DFT results

r2SCAN meta-GGA run on orthorhombic FeCo6Al5 [Cmmm] (remark: metallic, and in good metals electrons carry most of the heat) finished: bulk-to-shear modulus ratio = 1.49, compressional wave velocity = 7.19 km/s, shear sound velocity = 4.28 km/s, mean sound velocity vm = 4.74 km/s, TD = 627 K, theoretical minimum κL = 1.7 W/m·K
PET-MAD-S 1.6+D3(BJ) (machine-learned potential) run on triclinic Mo3WS4Se4 [P1] finished: atomic volume = 19.3 A^3/atom
HSE06+SOC run on benitoite-type KCaP3O9, hole transport finished: thermoelectric power (TEP) at 900 K with doping of 1e+18 per cubic centimetre = 795 uV/K, thermoelectric power (TEP) at 900 K with doping of 1e+19 per cubic centimetre = 597 uV/K, thermoelectric power (TEP) at 900 K with doping of 1e+20 per cubic centimetre = 398 uV/K, thermoelectric power (TEP) at 900 K with doping of 1e+21 per cubic centimetre = 198 uV/K
WC run on CuFeS2 [P-4m2] (remark: doubtful) finished: atomic volume = 16.0 A^3/atom [experimental value: volume = 18.03 Å³/atom (diffraction)]
r2SCAN meta-GGA run on α-pentatantalum trisilicide, (100) face, Ta termination above Si finished: isotropic part of the surface stress tensor (positive for tension) = 2.9 N/m
r2SCAN meta-GGA run on orthorhombic BiRhO3 [Cmcm] finished: E_hull = 1 meV per atom, cohesive energy = 4.35 eV/atom, crystallographic density Dx = 9.81 g/cm3, ΔHf (incl. SOC) = -1.014 eV/atom
r2SCAN+rVV10 run on amorphous 45.9SiO2-36.5ZrO2-17.6Ta2O5 (mol%) (remark: a learned potential made the glass) finished: optical dielectric constant = 3.45, zero-frequency dielectric constant = 11.6
r2SCAN+rVV10 with HSE06 band edges run on LaVO4 (001) (P21/c) covered by La2SiO5 (100) (P21/c) finished: valence band lineup (film measured from the substrate) = 1.19 eV, conduction band lineup (film measured from the substrate) = 2.31 eV
r2SCAN meta-GGA run on tetragonal Ti4MnIr5 [P4/mmm] finished: imaginary dielectric function ε2 (interband only) at 3 eV = 26, imaginary dielectric function ε2 (interband only) at 5 eV = 14
r2SCAN meta-GGA run on rhombohedral Ir3Cu2 [R-3m] finished: D(EF) with spin-orbit interaction = 0.77 per eV per atom, atomisation energy per atom including spin-orbit effects = 5.33 eV/atom
PET-OMat-S (machine-learned potential) run on tetragonal Ni2MnFe [P4/mmm], 1/1 superlattice (remark: not the ground state) finished: formation energy from the elements = -0.03 eV/atom
r2SCAN50 run on monoclinic HgZnSe2 [Cm], ordering with Cm symmetry, 54% of pairs unlike (remark: doubtful: it includes the strain energy of another functional's geometry) finished: total energy with respect to the Cm configuration with 58% unlike-atom pairs = 8.705 meV per atom
r2SCAN meta-GGA run on orthorhombic Ti4In2C [Pnnm] finished: total magnetic moment per atom = 0.00 μ_B/atom
r2SCAN+rVV10 run on cubic Ba4TiP4 [P-43n], for T = 600 K finished: ω at 50% κph accumulation (100 nm grains) = 28 cm-1, ω at 90% κph accumulation (100 nm grains) = 49 cm-1
r2SCAN meta-GGA run on orthorhombic Y2ScIn [Imm2] finished: average atomic basin volume of yttrium from Bader analysis = 22.1 Å³, average atomic basin volume of scandium from Bader analysis = 21.7 Å³, average atomic basin volume of indium from Bader analysis = 40.8 Å³
DFT (PBEsol) run on orthorhombic BaCoBi2 [Cmcm], FM spin arrangement finished: total magnetic moment per atom = 0.08 μ_B/atom
r2SCAN meta-GGA run on melilite-type Ba2CuGe2O7 finished: shear modulus = 34.8 GPa, Young's modulus of elasticity = 91.5 GPa, Poisson coefficient = 0.32, crystallographic density Dx = 5.04 g/cm3, inverse volume compressibility = 81.5 GPa, universal anisotropy index A^U = 0.18
r2SCAN+SOC run on trigonal SrTaSbO6 [P-31c], hole transport (remark: The holes are so heavy that they may hop rather than move in bands, which the calculation assumes) finished: thermoelectric power (TEP) at room temperature with doping of 1e+18 per cubic centimetre = 774 uV/K, thermoelectric power (TEP) at room temperature with doping of 1e+19 per cubic centimetre = 575 uV/K, thermoelectric power (TEP) at room temperature with doping of 1e+20 per cubic centimetre = 378 uV/K, thermoelectric power (TEP) at room temperature with doping of 1e+21 per cubic centimetre = 189 uV/K
HSE06 hybrid DFT run on rhombohedral HgGa4P4Se [R3m], Si dopant on a Ga site, Wyckoff position 3a (0, 0, 0.8) finished: transition level ε(+/0) measured from the VBM = 1.63 eV, transition level ε(+/0) measured down from the CBM = 0.00 eV
DFT (PBEsol) run on Ca2ZnN2 [I4/mmm], Ga substituting for Zn, 1 in 5 finished: a = 3.545 Å, unit-cell parameter c = 12.47 Å, average nearest-neighbor distance at the 2-coordinate dopant site = 1.784 Å, relative change in volume per atom = -0.175 %
HSE06 hybrid DFT run on hexagonal Zn4SeS3 [P63mc] finished: calculated smallest direct gap = 3.14 eV, calculated energy gap including spin-orbit interaction = 3.07 eV
r2SCAN meta-GGA run on hexagonal LaHgGa [P-6m2] finished: shear modulus = 37 GPa, Young's modulus of elasticity = 93 GPa
HSE06+SOC run on Al0.5625Ga0.4375As0.9375Sb0.0625/In0.1875Ga0.8125As0.9375Sb0.0625 on InP(001) finished: conduction band lineup (second layer measured from the first layer) = -0.650 eV, valence band lineup (first layer measured from the second layer) = -0.247 eV, calculated band gap Eg of the first layer = 1.445 eV, calculated band gap Eg of the second layer = 0.548 eV
HSE06 hybrid DFT run on monoclinic ZrTeSe4 [C2/m] finished: calculated smallest direct gap = 0.96 eV, calculated energy gap including spin-orbit interaction = 0.81 eV, calculated minimum direct band gap with spin-orbit coupling = 0.81 eV
r2SCAN meta-GGA run on monoclinic LiSr3IrO6 [C2/c] finished: bulk-to-shear modulus ratio = 1.97, compressional wave velocity = 5.34 km/s, shear sound velocity = 2.94 km/s, mean sound velocity vm = 3.28 km/s, TD = 409 K, theoretical minimum κL = 1.1 W/m·K
scattering in proportion to the density of states in r2SCAN with spin-orbit coupling run on tetragonal Ta4Pt5Ge5 [I-4], temperature: 900, doping: 20 finished: Seebeck coefficient at 900 K and an electron concentration of 10²⁰ cm⁻³ with a scattering rate proportional to the density of states = -195 uV/K, Seebeck coefficient at 900 K and a hole concentration of 10²⁰ cm⁻³ (scattering rate proportional to the DOS) = 357 uV/K
r2SCAN meta-GGA run on orthorhombic CaLaAu10 [Pmmm] finished: D(EF) = 0.43 per eV per atom
r2SCAN meta-GGA run on monoclinic Sr2Ca3Si4 [P21/c] finished: d ln μ/d ln V of the magnetic moment μ = -2.18, inverse volume compressibility = 42.0 GPa
r2SCAN meta-GGA run on CsZn4As3 [P4/mmm] finished: rms vibrational amplitude of cesium along a single axis at T = 298 K = 0.149 Å, rms vibrational amplitude of zinc along a single axis at T = 298 K = 0.131 Å, rms vibrational amplitude of arsenic along a single axis at T = 298 K = 0.115 Å
r2SCAN+U run on triclinic CoTi(PO4)2 [P-1] finished: rms vibrational amplitude of cobalt along a single axis at T = 0 K = 0.045 Å, rms vibrational amplitude of titanium along a single axis at T = 0 K = 0.038 Å, rms vibrational amplitude of phosphorus along a single axis at T = 0 K = 0.040 Å, rms vibrational amplitude of oxygen along a single axis at T = 0 K = 0.056 Å
sX-LDA run on cubic BaMgYTaO6 [F-43m] finished: calculated minimum direct band gap = 4.316 eV
r2SCAN+rVV10 run on trigonal YBiSnO6 [P321] finished: formation energy from the elements = -2.09 eV/atom